Simulation summary

RbRaUO4 [I4mm]; r2SCAN+U; m_e* 2.90 mₑ
tetragonal C4 Nb1 Ti4 [I4/m, no. 87]; r2SCAN meta-GGA; Ti-site V_zz 2.50 ×10²¹ V/m²; EFG asymmetry parameter η at the Ti site 0.42; magnitude of the Ti quadrupole coupling constant 15.0 MHz; highest nuclear quadrupole resonance frequency of titanium 3.15 MHz; Nb-site V_zz 23.8 ×10²¹ V/m²; EFG asymmetry parameter η at the Nb site 0.00
Pb3Al2F12 [P21/c]; r2SCAN shifted to the HSE06 gap + SOC; zero-frequency electronic refractive index 1.69; ε_inf 2.84; refractive index at 589 nm 1.71; birefringence in the long-wavelength limit 0.013; Δn at 589 nm 0.013; Abbe's number 42
Ir(001) on ZrO2(101) (tetragonal zirconia structure); r2SCAN+rVV10 (remark: this method failed a lab check: a work of adhesion's change between two substrates); interfacial work of separation 1.65 J/m²; metal–substrate work of adhesion W_a (not exceeding 2σ_metal) 1.65 J/m²; contact angle 122 degrees
tetragonal Al1 Ca1 Rh1 Si2 [I-4m2, no. 119]; r2SCAN meta-GGA; perceptual lightness L* 75; CIELAB a* 2; CIELAB b* 4; CIELAB chroma C* 4
non-crystalline ZrO2-SiO2 (41 mol% SiO2, balance ZrO2); r2SCAN+rVV10 (remark: a learned potential made the glass; this method failed its lab check; its conductivities tend to be low); thermal conductivity (Allen-Feldman, 600 K) 0.960 W/(m K)
triclinic Hf7 O16 Ti1 [P1, no. 1]; r2SCAN meta-GGA; Pugh's ratio B/G 1.56; longitudinal speed of sound 5.49 km/s; transverse wave speed c_T 3.23 km/s; Debye-averaged speed of sound 3.58 km/s; Debye temp. 479 K; κ_ph,min 1.3 W/(m K)
orthorhombic Cs2 Pd3 S4 [Fmmm, no. 69]; r2SCAN+rVV10; stiffness coefficient c11 67.6 GPa; stiffness coefficient c12 31.6 GPa; stiffness coefficient c13 15.5 GPa; stiffness coefficient c22 71.7 GPa; stiffness coefficient c23 17.7 GPa; stiffness coefficient c33 29.7 GPa
cubic Ca3 In1 O1 [Pm-3m, no. 221], at 4 GPa; r2SCAN meta-GGA; intrinsic resistivity at 300 K 37 uOhm cm
cubic La1 Ni4 Zn1 [F-43m, no. 216]; r2SCAN meta-GGA; perceptual lightness L* 81; CIELAB a* -1; CIELAB b* 13; CIELAB chroma C* 13
KMnF4 [P21/c]; HISS; calculated largest eigenvalue gap in the neighborhood of the Fermi level 4.978 eV; calculated energy of the lowest unoccupied state relative to the highest occupied state 4.978 eV; maximum atom-resolved spin moment 3.462 Bohr magnetons; vs experimental value: ordered moment 2.83 μB (for Mn, 1.5 K, neutron powder diffraction)
monoclinic Co1 La1 O6 Ru1 Sr1 [Pc, no. 7]; HSE06 hybrid DFT; calculated smallest direct band-gap energy E_g,dir 2.22 eV
YB6(110)/PbTe(110); r2SCAN+rVV10; minimum atom–atom distance between film and substrate 2.32 Å; interface dipole barrier 1.51 eV
rhombohedral B1 Cl1 Eu2 N2 [R-3m, no. 166]; r2SCAN meta-GGA; Bader volume averaged over Eu sites 20.3 Å3; Bader volume averaged over B sites 4.0 Å3; Bader volume averaged over N sites 21.9 Å3; Bader volume averaged over Cl sites 29.9 Å3
Pb3Cd2S3Te2 [R3m]; WC; directional harmonic mean hole mass ⟨1/m_h*⟩⁻¹ 0.468 mₑ
MgAgCl3 [R-3], +3% biaxial strain in the (0001) plane; r2SCAN meta-GGA (remark: doubtful: the cell's symmetry or starting geometry may have kept it from a lower structure); average nearest-neighbor distance 2.530 Å; minimum distance from Cl to its nearest neighbors 2.529 Å; distance from Cl to its farthest first-shell neighbor 2.537 Å
rhombohedral Mg3 O5 Zn2 [R-3m, no. 166], at 6 GPa; WC; atomic volume 9 Å³ per atom
monoclinic Cd1 Hg1 Mg1 Te3 [Cm, no. 8]; PET-OMAD-S (machine-learned potential); bulk modulus K 37 GPa
Hf2CTe [R3m]; r2SCAN meta-GGA; imaginary part of the interband dielectric function at 3 eV 10; imaginary part of the interband dielectric function at 5 eV 12
monoclinic Cs1 Ge1 O2 Rb1 Se1 [C2/m, no. 12]; HSE06 hybrid DFT; calculated band gap 3.8 eV
tetragonal Mo1 Rh1 Ta1 Ti1 [P4mm, no. 99]; vdW-DF3-opt2; ΔH_f -0.5 eV/atom
InAsP (P content 68.75%)/InP heterostructure, pseudomorphic on InAs0.25P0.75(001); HSE06 + SOC; conduction-band offset (second layer minus the first layer) 0.143 eV; valence-band offset (first layer minus the second layer) 0.142 eV; calculated E_g(first layer) 1.010 eV; calculated E_g(second layer) 1.295 eV
trigonal Cu2 Li1 P2 Y1 [P-3m1, no. 164]; r2SCAN + SOC (remark: The undoped crystal's own electrons and holes change the coefficient by 10 μV/K or more up to 10²⁰ per cm³ at 300 K, up to 10²¹ at 600 K and up to 10²¹ at 900 K, and the second set's often at heavier doping and lower temperature too. Those values, of which some even have their sign reversed, hang on the overlap, and on giving electrons and holes the same relaxation time. r2SCAN can close a real gap. HSE06 gives these bands no gap); ratio of electrical conductivity to relaxation time at 300 K without doping 68 ×10¹⁸ per Ω m s; ratio of electrical conductivity to relaxation time at 600 K without doping 69 ×10¹⁸ per Ω m s; ratio of electrical conductivity to relaxation time at 900 K without doping 72 ×10¹⁸ per Ω m s
hexagonal Cu2 Y1 Zn3 [P6/mmm, no. 191], Pt incorporated on the Cu sublattice, 1 in 12; PET-OMat-S (machine-learned potential); ΔE_sub -1.3 eV